DFT results

DFT (r2SCAN) predicts that crystalline MoTaN2/a-HfSiO4, with 4.5 O/nm² at the interface (remark: a learned potential made the glass; this method failed its lab check) has an effective work function of 5.092 eV.
hybrid DFT (HSE06) gives V2Te2O9 in Fdd2 a net magnetization of 0.00 μB per atom.
hybrid DFT (HSE06) gives C6H10Cl2N2O in P-1 a calculated E_g^dir of 4.62 eV and a calculated band gap with SOC of 4.58 eV.
DFT (r2SCAN) gives CaLa2PtAl3Ge2 in Amm2 a 5d-projected electron count per La site in the occupied bands of 2.3, a centroid of the occupied La 5d PDOS (E_F = 0) of -2.72 eV, a 4f-projected electron count per La site in the occupied bands of 0.2, a centroid of the occupied La 4f PDOS (E_F = 0) of -2.03 eV, a 5d-projected electron count per Pt site in the occupied bands of 8.9 and a centroid of the occupied Pt 5d PDOS (E_F = 0) of -4.13 eV.
DFT (r2SCAN) gives Y2Cu2Sn in Cmmm a Fermi-level density of states of 0.71 per eV per atom.
DFT (r2SCAN) gives ordered Sc3In0.25Al0.75 in P4/mmm a 3d-projected electron count per Sc site in the occupied bands of 1.9, a centroid of the occupied Sc 3d PDOS (E_F = 0) of -1.08 eV, a 5s-projected electron count per In site in the occupied bands of 1.2, a centroid of the occupied In 5s PDOS (E_F = 0) of -5.92 eV, a 5p-projected electron count per In site in the occupied bands of 2.9 and a centroid of the occupied In 5p PDOS (E_F = 0) of -1.94 eV.
DFT (r2SCAN) predicts that a NbZn3 contact to Ga2AsP(110) has an interfacial energy of 1.04 J/m².
r²SCAN+rVV10 with HSE06 band edges gives the Fm-3m rubidium oxide (111)/P6_3mc cadmium sulfide (0001)A interface a VBM of Rb2O relative to CdS of 0.13 eV and a CBM of Rb2O relative to CdS of 0.68 eV.
r²SCAN and r²SCAN+rVV10 predicts that Y5AgSe8 in F-43m has a high-frequency dielectric constant ε_∞ of 6.04, a phonon contribution to the static permittivity of 5.89, an index of refraction (n) of 2.46, a birefringence δ of 0.000, a sub-gap reflectivity R of 0.178 and an optical polarizability of 60.8 Å³ per formula unit.
r²SCAN+rVV10 gives Ga3AsSe3 in Cm a net magnetization of 0.00 μB per atom.
Experiment gives Nb4GaS8 (F-43m) at ambient pressure a volume of 19.14 Å³/atom (293 K, diffraction). DFT (PBEsol) gives Nb4GaS8 in F-43m (at 4 GPa) an atomic volume of 18.0 Å³ per atom.
DFT (r2SCAN) predicts that Y2Rh4Ge3Sb in P-4m2 has an interband contribution to ε_2 at 0.5 eV of 50, an interband contribution to ε_2 at 0.75 eV of 50, an interband contribution to ε_2 at 1 eV of 36, an interband contribution to ε_2 at 1.25 eV of 31, an interband contribution to ε_2 at 1.5 eV of 20 and an interband contribution to ε_2 at 2 eV of 15.
r²SCAN+SOC gives ScCu4In in F-43m (remark: The undoped crystal's own electrons and holes change the coefficient by 10 μV/K or more up to 10²¹ per cm³ at 300 K, up to 10²¹ at 600 K and up to 10²¹ at 900 K, and the second set's often at heavier doping and lower temperature too. Those values hang on the overlap, and on giving electrons and holes the same relaxation time. r2SCAN can close a real gap. HSE06 gives these bands no gap) a S_undoped(300 K) of 19 μV K⁻¹, a S_undoped(600 K) of 21 μV K⁻¹ and a S_undoped(900 K) of 20 μV K⁻¹.
DFT (r2SCAN) predicts that Ni2CoAl in F-43m has a mean Bader atomic volume of nickel of 12.8 Å^3, a mean Bader atomic volume of cobalt of 13.8 Å^3 and a mean Bader atomic volume of aluminum of 5.5 Å^3.
DFT (r2SCAN) predicts that TaMnCo2 in Fm-3m has a K_0 of 204 GPa.
r²SCAN+SOC gives InS in Pnnm a Seebeck coefficient at zero doping and 900 K with 1/τ(E) ∝ DOS(E) of -621 μV K⁻¹.